DFT results

The (10-10) face of caesium hexafluoroplatinate(IV) (Cs2PtF6) (P-3m1) (10.7 Å thin film) was studied in HSE06, where its surface energy equals 0.16 J/m2. Within r2SCAN, AgAlGeO4 (I-4) (remark: signs depend on the cell's orientation) is found to have a lattice contribution to the linear electro-optic coefficient r13 of 2.27 pm/V, a lattice contribution to the linear electro-optic coefficient r51 of 1.04 pm/V, a lattice contribution to the linear electro-optic coefficient r63 of -0.32 pm/V and a lattice contribution to the linear electro-optic coefficient r41 of -0.31 pm/V. A sulfur atom occupying an oxygen lattice site (S_O) in Li4UO5 (lithium uranium oxide) (I4/m) (Wyck. 8h, x/a = 0.09, y/b = 0.71, z/c = 0, allowed chemical potentials that minimize the defect's E_f) was studied in r2SCAN with HSE06 band edges, where its defect formation energy at the valence band maximum (q = +3) equals -0.48 eV, its defect formation energy at the valence band maximum (q = +2) equals -0.14 eV, its defect formation energy at the valence band maximum (q = +1) equals 0.58 eV and its defect formation energy at the valence band maximum (q = 0) equals 1.57 eV. Within r2SCAN, the (101) surface of La2Au (Pnma) (ending in La over La) is found to have an electron work function of 2.74 eV. Within r2SCAN, intermetallic AgGa9Al2 (C2/m) is found to have an elastic shear modulus of 20.3 GPa, a Young's modulus (Y) of 54.9 GPa, a negative ratio of transverse to axial strain of 0.35, a volumetric mass density of 6.08 g/cc, a B of 60.0 GPa and a universal elastic anisotropy (A_U) of 2.3. Within HSE06, Se on I's site in ReI3 (P21/m) (site 2e at 0.46 0.25 0.56) is found to have a (−/0) level relative to the valence band maximum of 0.90 eV and a (−/0) level's depth below the conduction band minimum of 0.43 eV. Within r2SCAN, the (010) surface of Tm5Ni2In4 (Pbam) is found to have a r2SCAN energy change on adsorption of H2S without dissociation of -0.93 eV. Within r2SCAN, interstitial nitrogen diffusion in titanium (Ti) (P63/mmc) (hcp) is found to have an E_m (3D) of 2.50 eV. Al3AsTe3 (Cm) was studied in r2SCAN and r2SCAN+rVV10, where its maximum polar LO phonon wavenumber equals 392 1/cm. A neutral arsenic monovacancy (V_As) in Rb2NaAsF6 (Fm-3m) (40 atoms per supercell) was studied in sX-LDA, where its theoretical maximum gap around the Fermi energy equals 2.435 eV, its theoretical gap between the highest occupied and lowest unoccupied levels equals 1.881 eV, its total spin magnetic moment of the cell equals 1 Bohr magnetons and its maximum spin magnetic moment on a single atom equals 0.273 Bohr magnetons. Within r2SCAN+rVV10, intermetallic BaPd4Bi12 (Im-3) is found to have a Bader volume averaged over Ba sites of 28.6 Å^3, a Bader volume averaged over Pd sites of 21.3 Å^3 and a Bader volume averaged over Bi sites of 31.2 Å^3. GdYFe2O6 (gadolinium yttrium iron oxide) (Pmc21) was studied in r2SCAN+U, where its magnetic moment per atom equals 0.00 μB per atom. The 121Sb Mössbauer spectrum of Nb2Ru2SbAs (Pm) was studied in r2SCAN, where its average isomer shift relative to InSb equals 2.86 mm/s. amorphous Cu25Nb18.8Ni18.8Ti18.8Zr18.8 was studied in r2SCAN (remark: a learned potential made the glass), where its isochoric specific heat capacity from harmonic phonons at 500 K equals 0.347 J/(g K) and its isochoric specific heat capacity from harmonic phonons at 600 K equals 0.349 J/(g K). rocksalt hafnium(III) nitride (Fm-3m) was studied in PBEsol+SOC, where its superconducting transition temperature for μ* = 0.10 equals 9.8 K and its superconducting transition temperature for μ* = 0.16 equals 5.2 K. Within the Boltzmann equation for a metal (r2SCAN, scaled by Ziman's formula, with PBEsol's spin-orbit correction), intermetallic YPtIn (P-62m) is found to have a ρ_ph(77 K) from Ziman's formula (r2SCAN, with any SOC correction) of 9.71 μΩ·cm. Ag2TeSe2 (C2/m) was studied in r2SCAN+rVV10, where its real permittivity ε′ at 633 nm equals 10 and its dielectric loss factor ε″ at 633 nm wavelength equals 19. Within r2SCAN+rVV10, Tm13In2 (C2/m) is found to have a mean linear thermal expansion coefficient at 300 K within the full quasi-harmonic approximation (r2SCAN) of 9.8 ppm/°C, an absolute ratio of negative- to positive-Grüneisen mode contributions to thermal expansion at 300 K, calculated with r²SCAN of 0.00 % and a tensile modulus × squared mean CLTE (300 K, r2SCAN with dispersion correction) of 6.6 J/(m³ K²). a vertical WSe2/HfS2 heterostructure of monolayers was studied in r2SCAN+rVV10 with HSE06 band edges, where its CBO (WSe2 relative to HfS2) equals 1.32 eV. Within r2SCAN shifted to the HSE06 gap, Ra3CdTa2O9 (radium cadmium tantalum oxide) (P-3m1) is found to have a threshold energy for direct absorption of 1 per micrometer of 5.30 eV, a theoretical absorption onset energy minus bandgap of 0.14 eV, a threshold energy for direct absorption of 10 per micrometer of 5.50 eV, an α_direct at λ = 589 nm of 0.00 per μm and a photovoltaic efficiency limit of a 0.5 μm film from direct optical transitions of 0.0 %. Within r2SCAN+U, sodium chromium diphosphate (NaCrP2O7) (P21/c) is found to have a compression modulus of 88 GPa. carborundum (SiC) (P3m1) was studied in PET-OMAD-S (machine-learned potential), where its atomic volume equals 10.3 Å³ per atom. In experiments on SiC (R3m), the volume is 10.33 Å³/atom (diffraction). barium tin tetrafluoride (BaSnF4) (Cmcm) was studied in r2SCAN shifted to the HSE06 gap, where its RI at 589 nm (along a) equals 1.64, its refractive index at 589 nm for light polarized along b equals 1.61 and its refractive index along the c axis at 589 nm equals 1.68. LiTiBr4 (lithium titanium bromide) (P2/m) was studied in r2SCAN+U+rVV10, where its magnitude of the Ti quadrupole coupling constant equals 30.3 MHz and its max. NQR freq. (Ti) equals 6.49 MHz. Within r2SCAN, AgRuF6 (silver ruthenium fluoride) (P-31c) is found to have an in-plane electron effective mass m*_ab of 13 m_e. Within r2SCAN, intermetallic Mg4MnPd5 (P4/mmm) is found to have a volume scaling exponent of the magnetic moment of 0.24 and a B of 110 GPa. Within optPBE-vdW, hexagonal vanadium disilicide is found to have an E_f of -0.35 eV/atom. When it is measured, the formation enthalpy is -112 kJ/mol (by high-temperature calorimetry). Within r2SCAN+SOC, electron transport in ordered Ge0.125Si0.875O2 (P3121) is found to have a peak relaxation-time-normalized power factor at 300 K of 2.9 ×10¹⁰ W/(m K² s), a peak relaxation-time-normalized power factor at 600 K of 8.6 ×10¹⁰ W/(m K² s) and a peak relaxation-time-normalized power factor at 900 K of 14 ×10¹⁰ W/(m K² s). Within HSE06+SOC, electrons in Sr2SiSe2S2 (P21/m) is found to have a thermopower S with 1e+18 carriers/cm³ at 300 K of -471 uV/K, a thermopower S with 1e+19 carriers/cm³ at 300 K of -276 uV/K, a thermopower S with 1e+20 carriers/cm³ at 300 K of -111 uV/K and a thermopower S with 1e+21 carriers/cm³ at 300 K of -38 uV/K. A defect pair of a nitrogen atom occupying a sulfur lattice site and an oxygen atom occupying a sulfur lattice site (N_S–O_S) in 2H-tungsten(IV) sulfide (P63/mmc) was studied in HSE06, where its binding energy E_b for Fermi energy at mid-gap (positive = bound) equals 0.12 eV and its binding energy E_b for Fermi energy at the conduction band edge (positive = bound) equals 0.12 eV. Within PBEsol+DMFT, Zn2V3MnO8 (zinc vanadium manganese oxide) (R-3m) is found to have a highest long-lived on-site d-electron moment in the paramagnetic (PM) phase of 4.578 Bohr magnetons and a largest instantaneous d-shell magnetic moment of 4.628 Bohr magnetons. RbCoVCl6 (C2) was studied in r2SCAN+U+rVV10 shifted to the HSE06 gap, where its refractive index n for 589 nm light polarised at 21° to the c axis equals 1.74, its real part of the refractive index at 589 nm with the electric field 22° off the a axis equals 1.77 and its refractive index at 589 nm for light polarized along b equals 1.78.